Simulation summary

We ran r2SCAN+rVV10 on Y4Te2SeS4 (C2/m) and found that its entropy of lattice vibrations at 50 K is 48 J/(mol K), its entropy of lattice vibrations at 100 K is 138 J/(mol K), its entropy of lattice vibrations at 200 K is 283 J/(mol K), its entropy of lattice vibrations at 298 K is 382 J/(mol K), its entropy of lattice vibrations at 600 K is 566 J/(mol K) and its entropy of lattice vibrations at 1000 K is 705 J/(mol K).
We ran r2SCAN+U on Lu2NiMnO6 (P21/c, no. 14) and found that its entropy of lattice vibrations at 50 K is 13 J/(mol K), its entropy of lattice vibrations at 100 K is 47 J/(mol K), its entropy of lattice vibrations at 200 K is 123 J/(mol K), its entropy of lattice vibrations at 298 K is 192 J/(mol K), its entropy of lattice vibrations at 600 K is 342 J/(mol K) and its entropy of lattice vibrations at 1000 K is 464 J/(mol K).
We ran r2SCAN on CaSc2Au4Al (R-3m, no. 166) and found that its energy above the convex hull is 89 meV/atom, its cohesive energy is 4.19 eV per atom, its DOS(E_F) is 0.37 per eV per atom, its Sommerfeld parameter γ from the bare DOS at E_F is 6.96 mJ/(mol K²), its density ρ is 9.95 g/cc and its formation energy with SOC is -0.786 eV per atom.
We ran harmonic phonons (r2SCAN, with PBEsol+U's Born charges) on Ca2CuZnAl2Sb2O12 (P42/n, no. 86) and found that its first phonon band gap edge ratio from r2SCAN (upper/lower, 1 when there is no gap) is 1, its r2SCAN ZPE is 72.4 meV/atom, its vib. entropy (298 K, r2SCAN) is 324 J/(mol K), its constant-volume heat capacity at 298 K (r2SCAN, harmonic approximation) is 368 J/(mol K) and its volumetric heat capacity at 298 K in the harmonic approximation (r2SCAN) is 2.95 MJ/(m³·K).
We ran r2SCAN on RbIn(SeO4)2 (R-3, no. 148) and found that its C_V at 50 K is 65 J/(mol K), its C_V at 100 K is 120 J/(mol K), its C_V at 200 K is 185 J/(mol K), its C_V at 298 K is 223 J/(mol K), its C_V at 600 K is 271 J/(mol K) and its C_V at 1000 K is 288 J/(mol K).
When MnFeGaO4 (Imma) is calculated with r2SCAN+U, the entropy of lattice vibrations at 50 K is 4.9 J/(mol K), the entropy of lattice vibrations at 100 K is 25.2 J/(mol K), the entropy of lattice vibrations at 200 K is 79.1 J/(mol K), the entropy of lattice vibrations at 298 K is 127.4 J/(mol K), the entropy of lattice vibrations at 600 K is 233.1 J/(mol K) and the entropy of lattice vibrations at 1000 K is 318.5 J/(mol K).
We ran PBEsol on CrMo (Fd-3m, no. 227) (remark: doubtful: differences from other cells or methods may come from unequal k-meshes, smearings or other settings) and found that its linear CTE α_avg (300 K) is 6.471 ppm/°C, its heat-capacity-weighted average of the mode Grüneisen parameters at room temperature is 1.859, its C_P(T = 300 K) is 46.04 J/(mol K) and its entropy at 298.15 K is 52.36 J/(mol K).
We ran PBEsol+DMFT on TaMoS3Te (P3m1, no. 156) ((0001) plane strained biaxially by +1%) and found that its electronic specific-heat coefficient γ is 14.064 mJ/(mol K²).
We ran PBEsol+DMFT on Nb3Fe2Cu (P4/mmm, no. 123) (with the lattice vectors of Hf3Fe2Cu) and found that its electronic specific-heat coefficient γ is 45.036 mJ/(mol K²).
When amorphous Ge7Se68S25 is calculated with r2SCAN+rVV10 (remark: a learned potential made the glass), the vibrational entropy at 300 K is 4.93 k_B per atom and the zero-point energy (ZPE) is 29.7 meV/atom.
We ran r2SCAN on Mn2Ni3Ir3 (Pmmm, no. 47) and found that its energy above the convex hull is 65 meV/atom, its cohesive energy is 5.40 eV per atom, its DOS(E_F) is 0.86 per eV per atom, its Sommerfeld parameter γ from the bare DOS at E_F is 16.24 mJ/(mol K²), its density ρ is 14.26 g/cc and its formation energy with SOC is -0.184 eV per atom.
When CrSnSbO6 (P42nm, no. 102) is calculated with r2SCAN+U, the entropy of lattice vibrations at 50 K is 4.5 J/(mol K), the entropy of lattice vibrations at 100 K is 26.1 J/(mol K), the entropy of lattice vibrations at 200 K is 85.5 J/(mol K), the entropy of lattice vibrations at 298 K is 141.3 J/(mol K), the entropy of lattice vibrations at 600 K is 271.8 J/(mol K) and the entropy of lattice vibrations at 1000 K is 378.9 J/(mol K).
When Ca2Ru2O7 (Fd-3m) is calculated with r2SCAN, the entropy of lattice vibrations at 50 K is 9 J/(mol K), the entropy of lattice vibrations at 100 K is 45 J/(mol K), the entropy of lattice vibrations at 200 K is 133 J/(mol K), the entropy of lattice vibrations at 298 K is 210 J/(mol K), the entropy of lattice vibrations at 600 K is 376 J/(mol K) and the entropy of lattice vibrations at 1000 K is 510 J/(mol K).
When the (10-11) surface of Co2NiCu2 (R-3m) (4.3 Å film) is calculated with PBEsol+DMFT, the electronic specific-heat coefficient γ is 111.65 mJ/(mol K²).
We ran PBEsol+DMFT on CaFeNiSi2(100) (I-4m2, no. 119) (5.8 Å thin film) and found that its electronic specific-heat coefficient γ is 38.330 mJ/(mol K²).
In the lab, VO (Fm-3m) shows a heat capacity of 45.5 J/(mol K) (298.15 K). In the lab, VO (face-centred cubic, NaCl type, Fm-3m) shows a standard entropy of 38.91 J/(mol K) (298 K). We ran harmonic phonons in HSE06 (as a correction to r2SCAN's, with PBEsol+U's Born charges) on VO (vanadium monoxide) (Pmmn, no. 59) and found that its lattice vibrational entropy at 298 K from HSE06 harmonic phonons is 33.8 J/(mol K), its heat capacity at 298 K in the harmonic approximation (HSE06) is 39.0 J/(mol K), its first phononic band gap edge ratio ω_top/ω_bottom from HSE06 (1 when there is no gap) is 1.16, its maximum HSE06 phonon frequency at Γ (no NAC) is 479 cm^-1, its HSE06 most negative phonon frequency (0 if no imaginary modes) is 0 cm^-1 and its lowest zone-center optical phonon frequency (HSE06, imaginary shown as negative) is 197 cm^-1.
When Sb3As (R-3m, no. 166) is calculated with r2SCAN+rVV10, the energy above the convex hull is 73 meV/atom, the cohesive energy is 2.79 eV per atom, the DOS(E_F) is 0.35 per eV per atom, the Sommerfeld parameter γ from the bare DOS at E_F is 3.28 mJ/(mol K²), the density ρ is 6.91 g/cc and the formation energy with SOC is 0.069 eV per atom.
We ran r2SCAN+rVV10 on Hg3TeSe2 (Cc, no. 9) and found that its energy above the convex hull is 21 meV/atom, its cohesive energy is 1.89 eV per atom, its DOS(E_F) is 0.006 per eV per atom, its Sommerfeld parameter γ from the bare DOS at E_F is 0.090 mJ/(mol K²), its density ρ is 7.97 g/cc and its formation energy with SOC is -0.216 eV per atom.
We ran r2SCAN on NbWMo2B4 (Amm2) and found that its energy above the convex hull is 6 meV/atom, its cohesive energy is 6.88 eV per atom, its DOS(E_F) is 0.37 per eV per atom, its Sommerfeld parameter γ from the bare DOS at E_F is 7.04 mJ/(mol K²), its density ρ is 10.06 g/cc and its formation energy with SOC is -0.566 eV per atom.
When Ni3Rh2Se8 (C2/m, no. 12) is calculated with r2SCAN, the energy above the convex hull is 87 meV/atom, the cohesive energy is 3.82 eV per atom, the DOS(E_F) is 0.39 per eV per atom, the Sommerfeld parameter γ from the bare DOS at E_F is 11.8 mJ/(mol K²) and the density ρ is 7.00 g/cc.
When LaGaBi2 (P6/mmm, no. 191) is calculated with r2SCAN+rVV10, the entropy of lattice vibrations at 50 K is 38.0 J/(mol K), the entropy of lattice vibrations at 100 K is 88.8 J/(mol K), the entropy of lattice vibrations at 200 K is 151.6 J/(mol K), the entropy of lattice vibrations at 298 K is 190.4 J/(mol K), the entropy of lattice vibrations at 600 K is 259.2 J/(mol K) and the entropy of lattice vibrations at 1000 K is 310.0 J/(mol K).
When Ti4CTe5 (C2/m, no. 12) is calculated with r2SCAN+rVV10, the energy above the convex hull is 111 meV/atom, the cohesive energy is 4.77 eV per atom, the DOS(E_F) is 0.51 per eV per atom, the Sommerfeld parameter γ from the bare DOS at E_F is 12.1 mJ/(mol K²), the density ρ is 6.25 g/cc and the formation energy with SOC is -0.777 eV per atom.
We ran PBEsol+DMFT on YRh2GeP (I4mm, no. 107) and found that its electronic specific-heat coefficient γ is 7.890 mJ/(mol K²).
When Ti4CoCu (P4/mmm, no. 123) is calculated with r2SCAN, the energy above the convex hull is 10 meV/atom, the cohesive energy is 4.74 eV per atom, the DOS(E_F) is 0.56 per eV per atom, the Sommerfeld parameter γ from the bare DOS at E_F is 7.92 mJ/(mol K²) and the density ρ is 5.87 g/cc.
We ran r2SCAN+rVV10 on Cs3InU3S8 (R-3m) and found that its energy above the convex hull is 45 meV/atom, its cohesive energy is 4.77 eV per atom, its DOS(E_F) is 0.30 per eV per atom, its Sommerfeld parameter γ from the bare DOS at E_F is 10.5 mJ/(mol K²), its density ρ is 5.33 g/cc and its formation energy with SOC is -1.593 eV per atom.
When CaRh2In5 (Immm, no. 71) is calculated with r2SCAN, the energy above the convex hull is 78 meV/atom, the cohesive energy is 3.57 eV per atom, the DOS(E_F) is 0.40 per eV per atom, the Sommerfeld parameter γ from the bare DOS at E_F is 7.52 mJ/(mol K²) and the density ρ is 7.56 g/cc.
We ran r2SCAN on Sr2Au7Bi (P-4m2, no. 115) and found that its energy above the convex hull is 66 meV/atom, its cohesive energy is 3.47 eV per atom, its DOS(E_F) is 0.31 per eV per atom, its Sommerfeld parameter γ from the bare DOS at E_F is 7.2 mJ/(mol K²), its density ρ is 12.28 g/cc and its formation energy with SOC is -0.468 eV per atom.
When Ba2Cu3O5 (Cmmm) is calculated with PBEsol+DMFT, the electronic specific-heat coefficient γ is 11.42 mJ/(mol K²).
We ran PBEsol+DMFT on NbMo2Ru3 (P-6m2, no. 187) and found that its electronic specific-heat coefficient γ is 16.548 mJ/(mol K²).
In experiments on RuAl2 (orthorhombic TiSi2 type, Fddd), the heat capacity is 62.01 J/(mol K) (ceramic, 300 K, laser flash). When RuAl2 (Cmcm, no. 63) is calculated with PBEsol, the min. optical phonon freq. at Γ (imag. as negative) is 121.3 cm^-1, the linear CTE α_avg (300 K) is 9.335 ppm/°C, the heat-capacity-weighted average of the mode Grüneisen parameters at room temperature is 1.847, the C_P(T = 300 K) is 66.96 J/(mol K) and the entropy at 298.15 K is 71.01 J/(mol K).
We ran r2SCAN on Pd5In3 with 6 of 20 Pd atoms replaced by Ag and 6 of 12 In atoms by Ga and found that its excess volume relative to the pure elements is -11.24 %, its formation energy (E_form) is -0.4584 eV/atom and its decomposition energy (compound minus competing phases) is 0.0453 eV/atom.
In the lab, CoSi (P213) shows a Sommerfeld coefficient of 1.3 mJ/(mol K²). When CoSi (cobalt monosilicide) (P21/c, no. 14) (double counting: fixed, bands: pbesol, kelvin: 600) is calculated with PBEsol+DMFT at 600 K with a fixed double counting, the magnetic-ion share of the DMFT DOS at the gap edge where that share is smaller (0 if gapless or if a wide band sets the gap) is 0.00 % and the electronic heat capacity coefficient by DMFT is 1.2 mJ/(mol K²).